- orthorhombic Li2Al in #65: HISS density of states within about 0.2 eV of the Fermi level 0.222 states/eV per atom
- tetragonal Ti2Rh in #139: WC density of states within about 0.2 eV of the Fermi level 0.495 states/eV per atom, mean Fermi velocity 3.960 10⁵ m/s
- γ-SrRh2As2: DFT-LDA density of states within about 0.2 eV of the Fermi level 0.676 states/eV per atom
- AuCuGaAl in Cmme, on the lattice of IrCuGaAl: hybrid DFT (HSE06) density of states within about 0.2 eV of the Fermi level 0.287 states/eV per atom
- tetragonal Pt4NiCu5 in #123, -1% biaxial strain in the (001) plane: LAK (remark: doubtful) density of states within about 0.2 eV of the Fermi level 0.807 states/eV per atom, spin polarisation near the Fermi level -32.78 %, largest spin moment on one atom 0.727 μB
- Pb2FeTaO6 in P4/mmm: WC (remark: not the ground state) density of states within about 0.2 eV of the Fermi level 0.276 states/eV per atom, spin polarisation near the Fermi level -49.69 %, largest spin moment on one atom 3.165 μB; vs experiment: Pb2FeTaO6 (alloy, R3m): ordered moment = 3.08 μB (for Fe, 10 K, neutron powder diffraction)
- hexagonal YAgAs in #187: WC density of states within about 0.2 eV of the Fermi level 0.554 states/eV per atom, mean Fermi velocity 4.464 10⁵ m/s
- FeAs, (001) film, about 9 Å thick, with Sb for the outermost As: hybrid DFT (HSE06) density of states within about 0.2 eV of the Fermi level 0.188 states/eV per atom, spin polarisation near the Fermi level 40.64 %, largest spin moment on one atom 2.898 μB